DFT results

We ran r2SCAN on Ta2P5 (Pnma) and found that its average net Bader charge per Ta atom is 1.55 e and its average net Bader charge per P atom is -0.62 e.

When hole transport in Hg4TeSe2S (I-42m) is calculated with r²SCAN + spin-orbit coupling (remark: The undoped crystal's own electrons and holes change the coefficient by 10 μV/K or more up to 10¹⁹ per cm³ at 300 K, up to 10²⁰ at 600 K and up to 10²⁰ at 900 K, and the second set's often at heavier doping and lower temperature too. Those values, of which some even have their sign reversed, hang on the gap, and on giving electrons and holes the same relaxation time. r2SCAN usually makes a gap too narrow. HSE06 gives these bands a gap of 0.03 eV), the absolute Seebeck coefficient S(T = 300 K) at doping level N = 1e+18 cm⁻³ is -48 μV K⁻¹, the absolute Seebeck coefficient S(T = 300 K) at doping level N = 1e+19 cm⁻³ is 99 μV K⁻¹, the absolute Seebeck coefficient S(T = 300 K) at doping level N = 1e+20 cm⁻³ is 117 μV K⁻¹ and the absolute Seebeck coefficient S(T = 300 K) at doping level N = 1e+21 cm⁻³ is 47 μV K⁻¹.

When AlIn2As3 (I-4m2) is calculated with r2SCAN, the volume per atom is 26.4 Å³ per atom.

We ran r²SCAN+rVV10 on C10H15NO3 (P21) and found that its principal EFG component V_zz at the N site is -7.31 ×10²¹ V/m², its N quadrupolar asymmetry parameter η_Q is 0.05, its N quadrupolar coupling magnitude is 3.61 MHz and its highest ν_NQR(N) is 2.76 MHz.

We ran r2SCAN on NiFe5Hf6 (Immm) and found that its average net Bader charge per Hf atom is 1.30 e, its average net Bader charge per Fe atom is -1.29 e and its average net Bader charge per Ni atom is -1.33 e.

We ran r2SCAN on a configurationally random alloy of GdAlxSc1−xO3 (x = 0.375) (Pnma) and found that its ΔH_f is -3.69 eV atom⁻¹.

We ran TM on NiCo3 (I4/mmm) and found that its density of electronic states g(E) within roughly 0.2 eV on either side of the Fermi level is 0.889 states/eV per atom, its spin polarisation near the Fermi level is -71.39 % and its largest local spin magnetic moment μ_spin is 1.738 μ_B.

We ran r²SCAN with HSE06 band edges on Sb at the Sn position (SbSn) in rutile SnO2 (in the growth that favours it most) (remark: further charges may be stable) and found that its formation energy in the +1 charge state with the Fermi level at the valence band maximum is -2.91 eV.

When ZrNb (Pmmn) is calculated with r2SCAN, the absorption cross section per particle volume (C_abs/V) for a small sphere immersed in water, 400 to 700 nm is 14 μm²/μm³ and the absorption cross section per particle volume (C_abs/V) for a small sphere immersed in water, 700 to 1350 nm is 3.7 μm²/μm³.

We ran r2SCAN on Ba2BiSbO6 (Fm-3m) and found that its shear modulus is 65.4 GPa, its Young's modulus E is 169 GPa, its Poisson coefficient is 0.29, its mass density is 7.38 g cm⁻³, its K is 134 GPa and its universal anisotropy is 0.47.

When a pair made of Bi at a substitutional site and interstitial Cl (Bi_{Si}–Cl_{i}) in diamond cubic Si (Fd-3m) is calculated with HSE06, the total magnetic moment in charge state 0 is 0 μ_B.

We ran r²SCAN with HSE06 band edges on Nb at the W position (NbW) in Tb3WO9B (P63) (remark: further charges may be stable) and found that its ZPL position for electron capture by a center of charge 0 is 3.83 eV, its lattice relaxation energy for electron capture by the 0 charge state is 1.25 eV, its average phonon energy ⟨ħω⟩ for electron trapping at a defect of charge 0 is 55 meV, its lower bound to the Huang-Rhys S factor for electron capture at a centre in charge state 0 is 22.8, its classical barrier for nonradiative electron capture in the 0 charge state is 1.34 eV and its peak emission energy E_em for electron capture at charge 0 (if radiative) is 2.59 eV.

We ran PET-MAD-S 1.6 (machine-learned potential) on In6Au2AgNi3 (R-3) (+4.5% biaxial strain in the (0001) plane) and found that its volume per atom is 20.9 Å³ per atom.

When I4/mcm Pt3Ge(112) grown on Fm-3m ScAs(100) is calculated with r²SCAN+rVV10, the work of separation per unit area is 2.00 J/m², the minimum interfacial distance is 2.35 Å and the work function difference (film minus the substrate) is 0.64 eV.

When Ti12O23(O2) (Cm) is calculated with r2SCAN, the shear modulus is 67 GPa and the Young's modulus E is 179 GPa.

We ran HSE06 on IrMgBi2O6 (P21/c) and found that its calculated band gap E_g is 1.01 eV.

We ran r2SCAN on Au4PdSc (C2/m) and found that its 44 component of the elastic stiffness tensor in Voigt notation is 33.3 GPa, its 55 component of the elastic stiffness tensor in Voigt notation is 44.4 GPa, its 66 component of the elastic stiffness tensor in Voigt notation is 38.3 GPa, its 15 component of the elastic stiffness tensor in Voigt notation is 17.9 GPa, its 25 component of the elastic stiffness tensor in Voigt notation is -14.9 GPa and its 35 component of the elastic stiffness tensor in Voigt notation is 7.2 GPa.

When P-4m2 InGaAs2(001) [zincblende (100)] on I-42d CuAlTe2(001), fit 4 is calculated with r²SCAN+rVV10 with HSE06 band edges (remark: not checked against measurements), the valence band discontinuity ΔE_v (positive if higher in the film) is -0.16 eV and the conduction band discontinuity ΔE_c (positive if higher in the film) is -1.71 eV.

We ran r2SCAN on Bi2O2S (P-3m1) (+1% biaxial strain in the (0001) plane) and found that its softest optical mode frequency at q = 0 (negative if unstable) is 64.57 cm-1.

When a (010)-oriented Fe11Si surface (Cmmm) (11.8 Å film) is calculated with HSE06, the magnetic moment is 2.49 μB/atom.

When TiS (Pnma) is calculated with r2SCAN, the average interband ε₂ between 800 and 2500 nm is 35.

When BaPrCuTe3 (Cmcm) is calculated with r²SCAN+rVV10, the principal EFG component V_zz at the Ba site is -3.56 ×10²¹ V/m², the Ba quadrupolar asymmetry parameter η_Q is 0.64, the Ba quadrupolar coupling magnitude is 20.3 MHz, the highest ν_NQR(Ba) is 10.8 MHz, the principal EFG component V_zz at the Cu site is -0.71 ×10²¹ V/m² and the Cu quadrupolar asymmetry parameter η_Q is 0.55.

We ran r²SCAN+U+rVV10 on MnO2 (R-3m) and found that its average spin moment per Mn atom including induced moments is 3 μ_B.

We ran BEEF-vdW on manganosite (MnO) and found that its calculated band gap E_g is 1.15 eV. When it is measured, the band gap is 3.6 eV.

We ran HSE06 on GaBiTe2 (R-3m) and found that its calculated band gap E_g is 0.32 eV.

We ran r2SCAN on TaGaSrO5 (C2/c) and found that its average electron effective mass is 0.86 m_0.

We ran LDA on Zn2HgSe3 (P1) (on the lattice of Zn2HgS3) and found that its average electron effective mass is 0.19 m_0.

When GaInZnS4 (I-4) is calculated with r2SCAN (remark: without LO-TO splitting), the highest-frequency Γ mode without LO–TO splitting is 361 cm-1.

We ran r2SCAN on Ga2In5Mg5 (C2/m) and found that its free-carrier plasma frequency is 6.75 eV, its v_F,rms is 10.1 ×10⁵ m/s, its ρ_0λ product is 11.6 ×10⁻¹⁶ Ω m², its smallest principal plasma frequency is 6.26 eV, its Drude plasma energy (maximum over directions) is 7.05 eV and its ρλ along the most favorable axis is 10.8 ×10⁻¹⁶ Ω m².

When Bi2CdSr2 (Cmc21) is calculated with r2SCAN (remark: without LO-TO splitting), the highest-frequency Γ mode without LO–TO splitting is 144 cm-1.

We ran HSE06 on a missing P atom (VP) in Hg2Ge2AsP3 (C2) (site 4c at 0.25 0.24 0.28) (remark: further charges may be stable) and found that its transition level ε(-1/+1) measured from the VBM is 0.37 eV and its transition level ε(-1/+1) measured down from the CBM is 0.12 eV.

We ran HSE06 on LaSe2F (Imma) and found that its calculated band gap E_g is 0.00 eV.